DFT results

| Formula | Symmetry | System | Theory | Remark | Result | experiment |
|---|---|---|---|---|---|---|
| TaVP3O12 | R3c | - | r²SCAN+U | - | magnetisation 0.051 T | - |
| S4Br2O15 | P1 | - | HSE | - | calculated least direct gap 4.12 eV; calculated band gap with spin-orbit coupling 4.09 eV | - |
| SnNaKS2 | C2/m | tin-119 Mössbauer spectra | r²SCAN+rVV10 | - | isomer shift against CaSnO3 or SnO2 (Sn) 2.43 mm/s; quadrupole splitting (Sn) 2.01 mm/s; field gradient Vzz (Sn) -23.9 ×10²¹ V/m²; field gradient's asymmetry (Sn) 0.28 | - |
| MnPaSe3 | Cmcm | - | r²SCAN | - | magnetic moment 0.00 μB per atom | - |
| Ni5Mg | Cmmm | - | r²SCAN | doubtful | volume 11.3 Å³ per atom | - |
| CdTe(110) with an YRh5 overlayer | - | - | r²SCAN with HSE06 band edges | this method failed its lab check | electron barrier 0.04 eV; hole barrier 1.21 eV | - |
| YAs on InAs(001) | - | - | r²SCAN with HSE06 band edges | this method failed a lab check: a barrier's change between two contacts on one III–V crystal; this method failed a lab check: a barrier's change between two nitrides or other such compounds on Si or Ge | electron barrier -0.0836 eV; hole barrier 0.333 eV | - |
| Rh5NiFe6 | Immm | - | r²SCAN | - | resistivity times mean free path along worst axis 17.3 ×10⁻¹⁶ Ω m²; spin polarisation of current 67 % | - |
| TlGaOSe | Pca21 | - | r²SCAN+rVV10 | - | field gradient Vzz (O) -10.0 ×10²¹ V/m²; field gradient's asymmetry (O) 0.12; quadrupole coupling size (O) 6.22 MHz; highest NQR line (O) 1.86 MHz; field gradient Vzz (Se) 23.3 ×10²¹ V/m²; field gradient's asymmetry (Se) 0.22 | - |
| VNiSe4 | Cm | - | r²SCAN+rVV10 | - | exfoliation energy 23.7 meV/Å²; exfoliation energy 83 meV/atom; layer states at Fermi level 0.28 per eV per atom; layer work function 5.46 eV; layer net moment 1.34 μB per formula unit | - |
| BaPt4In | F-43m | - | HSE | - | lowest optical phonon at the zone centre (negative if imaginary) 57.62 cm⁻¹ | - |
| Ti3Gd2Ge4 | Pnma | - | r²SCAN | - | states at the Fermi level per eV per atom of its element (Gd 5d) 0.39; states at the Fermi level per eV per atom of its element (Gd 4f) 0.032; states at the Fermi level per eV per atom of its element (Ti 3d) 0.91; states at the Fermi level per eV per atom of its element (Ge 4s) 0.011; states at the Fermi level per eV per atom of its element (Ge 4p) 0.16 | - |
| InHg2RbTe4 | I222 | - | HSE | - | calculated least direct gap 2.01 eV; calculated band gap with spin-orbit coupling 1.76 eV; calculated least direct gap with spin-orbit coupling 1.76 eV | - |
| Pd8MgTe2 | P-1 | - | r²SCAN | - | states at the Fermi level per eV per atom of its element (Pd 4d) 0.29; states at the Fermi level per eV per atom of its element (Te 5s) 0.079; states at the Fermi level per eV per atom of its element (Te 5p) 0.43 | - |
| RuB2 | Pmmn | -1% biaxial strain in the (100) plane | HISS | - | lowest optical phonon at the zone centre (negative if imaginary) 166.7 cm⁻¹ | - |
| W3Ca2O8(100) | Cm | - | r²SCAN+U | perhaps lowered by a distortion | surface energy 1.01 J/m² | - |
| ZrIn3Bi3Te8 | R-3m | - | PET-OMAD-S (machine-learned potential) | - | shear modulus (Hill average) 20.17 GPa; Young's modulus (Hill average) 50.70 GPa; elastic constant C11 58.08 GPa; elastic constant C12 19.26 GPa; elastic constant C13 27.28 GPa; elastic constant C33 49.08 GPa | - |
| MoRb2CsCl8 | P2/m | - | HSE | - | sizes of the largest moments within atomic spheres (Mo) 1.39 μB; sizes of the largest moments within atomic spheres (Cl) 0.12 μB | - |
| Ti2MnCu | P4/mmm | - | r²SCAN | - | magnetic moment 0.00 μB per atom | - |
| NpAgK2Cl8 | P2/m | - | r²SCAN+U | - | site moments (Ag) -0.38 μB; site moments (Np) 2.85 μB | - |
| La3O3Se | R-3 | - | r²SCAN | - | calculated least direct gap 0.48 eV | - |
| ScAlO3 perovskite | Pnma | Mg on Al's site, in the growth that favours it most | r²SCAN with HSE06 band edges | further charges may be stable | formation energy with Fermi level at valence band top (charge +1) 3.09 eV; formation energy with Fermi level at valence band top (charge 0) 2.48 eV; formation energy with Fermi level at valence band top (charge -1) 3.32 eV | - |
| GaCs3Se3 | P21/c | - | r²SCAN | - | r2SCAN gap without the coupling 2.81 eV | - |
| AuAsO2 | C2 | at 600 K | r²SCAN+rVV10 | - | cubic forces at classical thermal displacements percent of harmonic 23; four phonon percent of heat carrying phonons scattering 42; tunnelling percent of conductivity 23 | - |
| paraguanajuatite (Bi2Se3) | - | +0.5% uniaxial strain along [11-20] | r²SCAN+D3(BJ) | - | volume 29.1 Å³ per atom | unstrained Bi2Se3 (R-3m): volume 28.38 Å³/atom (diffraction) |
| PaFeGe2O8 | I-4m2 | - | r²SCAN+U | - | calculated least direct gap 2.54 eV; calculated band gap with spin-orbit coupling 2.25 eV | - |
| 1T-TaS2–1L BiOCl interface | - | - | r²SCAN+rVV10 with HSE06 band edges | this method failed a lab check: a barrier's change between two contacts, against spectra | hole barrier 2.89 eV | - |
| CuAgK2F6 | I4/mmm | neutral He interstitial, 30-atom cell | mTASK | - | density of states within about 0.4 eV of the Fermi level 0.307 states/eV per atom | - |
| NaAsSeS | Pm | - | r²SCAN+rVV10 | - | calculated band gap 0.46 eV | - |
| AgHf | P4/nmm | - | PBEsol + SOC | - | resistivity rise at 300 K 0.35 % per K; resistivity at 77 K 2.9 μΩ cm; resistivity of 8nm wire along best of three axes at 300 K 27 μΩ cm; current weighted mean free path at 300 K 9.1 nm; Drude lifetime at 300 K 16 fs; electronic thermal conductivity by Wiedemann Franz at 300 K 49 W/(m K) | - |
| Al2GaMn(100) | I4/mmm | 3.7 Å film | SOGGA | - | density of states within about 0.2 eV of the Fermi level 0.787 states/eV per atom; spin polarisation near the Fermi level -70.23 %; largest spin moment on one atom 1.406 μB | - |
| NaCaBe2B2O6F | Cc | - | a fit to the RPA's screening (on r²SCAN's bands) | - | inverse range of the screening 1.44 Å⁻¹ | - |